Within a learned potential, harmonic, on a structure that the potential relaxed and DFT didn't, orthorhombic Ca2SiO4 (space group #33) is found to have a lowest zone-center optical phonon frequency (MLIP, imaginary shown as negative) of 84 cm^-1, a highest zone-centre mode wavenumber from an ML force field neglecting LO/TO splitting of 987 cm^-1, a lowest cell-doubling zone-boundary phonon frequency (MLIP, imaginary modes shown as negative) of 55 cm^-1, a wavenumber of the largest imaginary mode from a machine-learned force field (written as negative, 0 if absent) of 0 cm^-1, a phonon ω_max (MLIP) of 1037 cm^-1 and a first moment of the normalised phonon DOS from a machine-learned potential of 416 cm^-1.

Cd3SnAs2Te2 (space group Pmc21) was studied in a learned potential, harmonic, on a structure that the potential relaxed and DFT didn't, where its lowest zone-center optical phonon frequency (MLIP, imaginary shown as negative) equals 15 cm^-1, its highest zone-centre mode wavenumber from an ML force field neglecting LO/TO splitting equals 238 cm^-1, its lowest cell-doubling zone-boundary phonon frequency (MLIP, imaginary modes shown as negative) equals 12 cm^-1, its wavenumber of the largest imaginary mode from a machine-learned force field (written as negative, 0 if absent) equals 0 cm^-1, its phonon ω_max (MLIP) equals 242 cm^-1 and its first moment of the normalised phonon DOS from a machine-learned potential equals 123 cm^-1.

tetragonal Ba4As2O (space group #107) (element: Ba) was studied in PET-OMAD, harmonic (on a structure that the potential relaxed and DFT didn't), where its lowest zone-center optical phonon frequency (MLIP, imaginary shown as negative) equals 30 cm^-1, its highest zone-centre mode wavenumber from an ML force field neglecting LO/TO splitting equals 254 cm^-1, its lowest cell-doubling zone-boundary phonon frequency (MLIP, imaginary modes shown as negative) equals -23 cm^-1, its wavenumber of the largest imaginary mode from a machine-learned force field (written as negative, 0 if absent) equals -23 cm^-1 and its phonon ω_max (MLIP) equals 388 cm^-1.

rhombohedral PdBa2 (space group #166) was studied in a learned potential, harmonic, on a structure that the potential relaxed and DFT didn't, where its lowest zone-center optical phonon frequency (MLIP, imaginary shown as negative) equals 61 cm^-1, its highest zone-centre mode wavenumber from an ML force field neglecting LO/TO splitting equals 97 cm^-1, its lowest cell-doubling zone-boundary phonon frequency (MLIP, imaginary modes shown as negative) equals 16 cm^-1, its wavenumber of the largest imaginary mode from a machine-learned force field (written as negative, 0 if absent) equals 0 cm^-1, its phonon ω_max (MLIP) equals 104 cm^-1 and its first moment of the normalised phonon DOS from a machine-learned potential equals 71 cm^-1.

tetragonal Au2SrC4N4 (space group #123) was studied in PET-MAD, harmonic (on a structure that the potential relaxed and DFT didn't), where its lowest zone-center optical phonon frequency (MLIP, imaginary shown as negative) equals 48 cm^-1, its highest zone-centre mode wavenumber from an ML force field neglecting LO/TO splitting equals 2153 cm^-1, its lowest cell-doubling zone-boundary phonon frequency (MLIP, imaginary modes shown as negative) equals -49 cm^-1, its wavenumber of the largest imaginary mode from a machine-learned force field (written as negative, 0 if absent) equals -49 cm^-1 and its phonon ω_max (MLIP) equals 2153 cm^-1.

Within a learned potential, harmonic, on a structure that the potential relaxed and DFT didn't, CrB-type PtHf is found to have a lowest zone-center optical phonon frequency (MLIP, imaginary shown as negative) of 94 cm^-1, a highest zone-centre mode wavenumber from an ML force field neglecting LO/TO splitting of 162 cm^-1, a lowest cell-doubling zone-boundary phonon frequency (MLIP, imaginary modes shown as negative) of 22 cm^-1, a wavenumber of the largest imaginary mode from a machine-learned force field (written as negative, 0 if absent) of 0 cm^-1, a phonon ω_max (MLIP) of 168 cm^-1 and a first moment of the normalised phonon DOS from a machine-learned potential of 115 cm^-1.

tetragonal Tl15Na4Te20 (space group #79) (element: Na) was studied in a learned potential, harmonic, on a structure that the potential relaxed and DFT didn't, where its lowest zone-center optical phonon frequency (MLIP, imaginary shown as negative) equals 25 cm^-1, its highest zone-centre mode wavenumber from an ML force field neglecting LO/TO splitting equals 158 cm^-1, its lowest cell-doubling zone-boundary phonon frequency (MLIP, imaginary modes shown as negative) equals 16 cm^-1, its wavenumber of the largest imaginary mode from a machine-learned force field (written as negative, 0 if absent) equals 0 cm^-1, its phonon ω_max (MLIP) equals 158 cm^-1 and its first moment of the normalised phonon DOS from a machine-learned potential equals 78 cm^-1.

Within PET-OMat, harmonic (on a structure that the potential relaxed and DFT didn't), rhombohedral GdLaN6H12 (space group #148) is found to have a lowest zone-center optical phonon frequency (MLIP, imaginary shown as negative) of 31 cm^-1, a highest zone-centre mode wavenumber from an ML force field neglecting LO/TO splitting of 3409 cm^-1, a lowest cell-doubling zone-boundary phonon frequency (MLIP, imaginary modes shown as negative) of 1 cm^-1, a wavenumber of the largest imaginary mode from a machine-learned force field (written as negative, 0 if absent) of 0 cm^-1, a phonon ω_max (MLIP) of 3409 cm^-1 and a first moment of the normalised phonon DOS from a machine-learned potential of 1036 cm^-1.

hexagonal Al2Ag3Y (space group #191) (element: Y) was studied in PET-MAD, harmonic, on a structure that the potential relaxed and DFT didn't, where its lowest zone-center optical phonon frequency (MLIP, imaginary shown as negative) equals 26 cm^-1, its highest zone-centre mode wavenumber from an ML force field neglecting LO/TO splitting equals 309 cm^-1, its lowest cell-doubling zone-boundary phonon frequency (MLIP, imaginary modes shown as negative) equals -25 cm^-1, its wavenumber of the largest imaginary mode from a machine-learned force field (written as negative, 0 if absent) equals -25 cm^-1 and its phonon ω_max (MLIP) equals 327 cm^-1.

Pd2AgH2 (space group P3m1) was studied in a learned potential, harmonic, on a structure that the potential relaxed and DFT didn't, where its lowest zone-center optical phonon frequency (MLIP, imaginary shown as negative) equals 57 cm^-1, its highest zone-centre mode wavenumber from an ML force field neglecting LO/TO splitting equals 1121 cm^-1, its lowest cell-doubling zone-boundary phonon frequency (MLIP, imaginary modes shown as negative) equals 30 cm^-1, its wavenumber of the largest imaginary mode from a machine-learned force field (written as negative, 0 if absent) equals 0 cm^-1, its phonon ω_max (MLIP) equals 1277 cm^-1 and its first moment of the normalised phonon DOS from a machine-learned potential equals 473 cm^-1.

Within a learned potential, harmonic, on a structure that the potential relaxed and DFT didn't, ZrIrSn (space group Pnma) (element: Sn) is found to have a lowest zone-center optical phonon frequency (MLIP, imaginary shown as negative) of 53 cm^-1, a highest zone-centre mode wavenumber from an ML force field neglecting LO/TO splitting of 216 cm^-1, a lowest cell-doubling zone-boundary phonon frequency (MLIP, imaginary modes shown as negative) of 27 cm^-1, a wavenumber of the largest imaginary mode from a machine-learned force field (written as negative, 0 if absent) of 0 cm^-1, a phonon ω_max (MLIP) of 223 cm^-1 and a first moment of the normalised phonon DOS from a machine-learned potential of 138 cm^-1.

YMg3Cu2 (space group P6/mmm) (element: Y) was studied in PET-MAD, harmonic, on a structure that the potential relaxed and DFT didn't, where its lowest zone-center optical phonon frequency (MLIP, imaginary shown as negative) equals -69 cm^-1, its highest zone-centre mode wavenumber from an ML force field neglecting LO/TO splitting equals 412 cm^-1, its lowest cell-doubling zone-boundary phonon frequency (MLIP, imaginary modes shown as negative) equals -71 cm^-1, its wavenumber of the largest imaginary mode from a machine-learned force field (written as negative, 0 if absent) equals -71 cm^-1 and its phonon ω_max (MLIP) equals 418 cm^-1.

Within a learned potential, harmonic, on a structure that the potential relaxed and DFT didn't, triclinic SrS3O10 (space group #1) is found to have a lowest zone-center optical phonon frequency (MLIP, imaginary shown as negative) of 66 cm^-1, a highest zone-centre mode wavenumber from an ML force field neglecting LO/TO splitting of 1452 cm^-1, a lowest cell-doubling zone-boundary phonon frequency (MLIP, imaginary modes shown as negative) of 4 cm^-1, a wavenumber of the largest imaginary mode from a machine-learned force field (written as negative, 0 if absent) of 0 cm^-1, a phonon ω_max (MLIP) of 1475 cm^-1 and a first moment of the normalised phonon DOS from a machine-learned potential of 530 cm^-1.

Within a learned potential, harmonic, on a structure that the potential relaxed and DFT didn't, orthorhombic Sc2Se3 (space group #70) is found to have a lowest zone-center optical phonon frequency (MLIP, imaginary shown as negative) of 61 cm^-1, a highest zone-centre mode wavenumber from an ML force field neglecting LO/TO splitting of 311 cm^-1, a lowest cell-doubling zone-boundary phonon frequency (MLIP, imaginary modes shown as negative) of 38 cm^-1, a wavenumber of the largest imaginary mode from a machine-learned force field (written as negative, 0 if absent) of 0 cm^-1, a phonon ω_max (MLIP) of 321 cm^-1 and a first moment of the normalised phonon DOS from a machine-learned potential of 172 cm^-1.

tetragonal ZnNa2GeS4 (space group #82) was studied in a learned potential, harmonic, on a structure that the potential relaxed and DFT didn't, where its lowest zone-center optical phonon frequency (MLIP, imaginary shown as negative) equals 88 cm^-1, its highest zone-centre mode wavenumber from an ML force field neglecting LO/TO splitting equals 411 cm^-1, its lowest cell-doubling zone-boundary phonon frequency (MLIP, imaginary modes shown as negative) equals -13 cm^-1, its wavenumber of the largest imaginary mode from a machine-learned force field (written as negative, 0 if absent) equals -18 cm^-1 and its phonon ω_max (MLIP) equals 445 cm^-1.

rock-salt CdTe (space group Fm-3m) (element: Te) was studied in PET-MAD, harmonic (on a structure that the potential relaxed and DFT didn't), where its lowest zone-center optical phonon frequency (MLIP, imaginary shown as negative) equals 65 cm^-1, its highest zone-centre mode wavenumber from an ML force field neglecting LO/TO splitting equals 65 cm^-1, its lowest cell-doubling zone-boundary phonon frequency (MLIP, imaginary modes shown as negative) equals 27 cm^-1, its wavenumber of the largest imaginary mode from a machine-learned force field (written as negative, 0 if absent) equals 0 cm^-1, its phonon ω_max (MLIP) equals 125 cm^-1 and its first moment of the normalised phonon DOS from a machine-learned potential equals 75 cm^-1. Experiment gives CdTe (F-43m) a highest zone-centre phonon of 141 cm⁻¹ (Raman scattering).

triclinic Sr3RuC4N4 (space group #1) was studied in a learned potential, harmonic, on a structure that the potential relaxed and DFT didn't, where its lowest zone-center optical phonon frequency (MLIP, imaginary shown as negative) equals 45 cm^-1, its highest zone-centre mode wavenumber from an ML force field neglecting LO/TO splitting equals 1896 cm^-1, its lowest cell-doubling zone-boundary phonon frequency (MLIP, imaginary modes shown as negative) equals -15 cm^-1, its wavenumber of the largest imaginary mode from a machine-learned force field (written as negative, 0 if absent) equals -15 cm^-1 and its phonon ω_max (MLIP) equals 1923 cm^-1.

Within PET-MAD, harmonic (on a structure that the potential relaxed and DFT didn't), SrPd2As2 (space group P4/mmm) is found to have a lowest zone-center optical phonon frequency (MLIP, imaginary shown as negative) of 86 cm^-1, a highest zone-centre mode wavenumber from an ML force field neglecting LO/TO splitting of 206 cm^-1, a lowest cell-doubling zone-boundary phonon frequency (MLIP, imaginary modes shown as negative) of 42 cm^-1, a wavenumber of the largest imaginary mode from a machine-learned force field (written as negative, 0 if absent) of 0 cm^-1, a phonon ω_max (MLIP) of 211 cm^-1 and a first moment of the normalised phonon DOS from a machine-learned potential of 117 cm^-1.

tetragonal Ti2Nd2O5Se2 (space group #139) was studied in a learned potential, harmonic, on a structure that the potential relaxed and DFT didn't, where its lowest zone-center optical phonon frequency (MLIP, imaginary shown as negative) equals 57 cm^-1, its highest zone-centre mode wavenumber from an ML force field neglecting LO/TO splitting equals 838 cm^-1, its lowest cell-doubling zone-boundary phonon frequency (MLIP, imaginary modes shown as negative) equals 33 cm^-1, its wavenumber of the largest imaginary mode from a machine-learned force field (written as negative, 0 if absent) equals 0 cm^-1, its phonon ω_max (MLIP) equals 933 cm^-1 and its first moment of the normalised phonon DOS from a machine-learned potential equals 286 cm^-1.

Within PET-OMat, harmonic (on a structure that the potential relaxed and DFT didn't), UMnSbN (space group P4/nmm) (element: N) is found to have a lowest zone-center optical phonon frequency (MLIP, imaginary shown as negative) of 75 cm^-1, a highest zone-centre mode wavenumber from an ML force field neglecting LO/TO splitting of 490 cm^-1, a lowest cell-doubling zone-boundary phonon frequency (MLIP, imaginary modes shown as negative) of 37 cm^-1 and a phonon ω_max (MLIP) of 530 cm^-1.

monoclinic InTlSe2 (space group #10) was studied in a learned potential, harmonic, on a structure that the potential relaxed and DFT didn't, where its lowest zone-center optical phonon frequency (MLIP, imaginary shown as negative) equals 20 cm^-1, its highest zone-centre mode wavenumber from an ML force field neglecting LO/TO splitting equals 181 cm^-1, its lowest cell-doubling zone-boundary phonon frequency (MLIP, imaginary modes shown as negative) equals 13 cm^-1, its wavenumber of the largest imaginary mode from a machine-learned force field (written as negative, 0 if absent) equals 0 cm^-1, its phonon ω_max (MLIP) equals 204 cm^-1 and its first moment of the normalised phonon DOS from a machine-learned potential equals 100 cm^-1.

orthorhombic GaRbH2 (space group #63) was studied in a learned potential, harmonic, on a structure that the potential relaxed and DFT didn't, where its lowest zone-center optical phonon frequency (MLIP, imaginary shown as negative) equals 73 cm^-1, its highest zone-centre mode wavenumber from an ML force field neglecting LO/TO splitting equals 1634 cm^-1, its lowest cell-doubling zone-boundary phonon frequency (MLIP, imaginary modes shown as negative) equals 28 cm^-1, its wavenumber of the largest imaginary mode from a machine-learned force field (written as negative, 0 if absent) equals 0 cm^-1, its phonon ω_max (MLIP) equals 1638 cm^-1 and its first moment of the normalised phonon DOS from a machine-learned potential equals 530 cm^-1.

Within a learned potential, harmonic, on a structure that the potential relaxed and DFT didn't, monoclinic Ca3B2AsH9 (space group #5) is found to have a lowest zone-center optical phonon frequency (MLIP, imaginary shown as negative) of 106 cm^-1, a highest zone-centre mode wavenumber from an ML force field neglecting LO/TO splitting of 2447 cm^-1, a lowest cell-doubling zone-boundary phonon frequency (MLIP, imaginary modes shown as negative) of -70 cm^-1, a wavenumber of the largest imaginary mode from a machine-learned force field (written as negative, 0 if absent) of -70 cm^-1 and a phonon ω_max (MLIP) of 2453 cm^-1.

Within PET-MAD, harmonic (on a structure that the potential relaxed and DFT didn't), monoclinic TaTl3Se6 (space group #5) is found to have a lowest zone-center optical phonon frequency (MLIP, imaginary shown as negative) of 18 cm^-1, a highest zone-centre mode wavenumber from an ML force field neglecting LO/TO splitting of 291 cm^-1, a lowest cell-doubling zone-boundary phonon frequency (MLIP, imaginary modes shown as negative) of -11 cm^-1, a wavenumber of the largest imaginary mode from a machine-learned force field (written as negative, 0 if absent) of -11 cm^-1 and a phonon ω_max (MLIP) of 293 cm^-1.

Within PET-MAD, harmonic (on a structure that the potential relaxed and DFT didn't), tetragonal Al2Au2Ca (space group #129) (element: Ca) is found to have a lowest zone-center optical phonon frequency (MLIP, imaginary shown as negative) of 47 cm^-1, a highest zone-centre mode wavenumber from an ML force field neglecting LO/TO splitting of 325 cm^-1, a lowest cell-doubling zone-boundary phonon frequency (MLIP, imaginary modes shown as negative) of 30 cm^-1, a wavenumber of the largest imaginary mode from a machine-learned force field (written as negative, 0 if absent) of 0 cm^-1, a phonon ω_max (MLIP) of 327 cm^-1 and a first moment of the normalised phonon DOS from a machine-learned potential of 166 cm^-1.

Within a learned potential, harmonic, on a structure that the potential relaxed and DFT didn't, cubic InCa3 (space group #225) is found to have a lowest zone-center optical phonon frequency (MLIP, imaginary shown as negative) of 83 cm^-1, a highest zone-centre mode wavenumber from an ML force field neglecting LO/TO splitting of 191 cm^-1, a lowest cell-doubling zone-boundary phonon frequency (MLIP, imaginary modes shown as negative) of -18 cm^-1, a wavenumber of the largest imaginary mode from a machine-learned force field (written as negative, 0 if absent) of -18 cm^-1 and a phonon ω_max (MLIP) of 213 cm^-1.

orthorhombic NaC9 (space group #65) was studied in PET-MAD, harmonic (on a structure that the potential relaxed and DFT didn't), where its lowest zone-center optical phonon frequency (MLIP, imaginary shown as negative) equals 77 cm^-1, its highest zone-centre mode wavenumber from an ML force field neglecting LO/TO splitting equals 1294 cm^-1, its lowest cell-doubling zone-boundary phonon frequency (MLIP, imaginary modes shown as negative) equals 27 cm^-1, its wavenumber of the largest imaginary mode from a machine-learned force field (written as negative, 0 if absent) equals 0 cm^-1, its phonon ω_max (MLIP) equals 1294 cm^-1 and its first moment of the normalised phonon DOS from a machine-learned potential equals 687 cm^-1.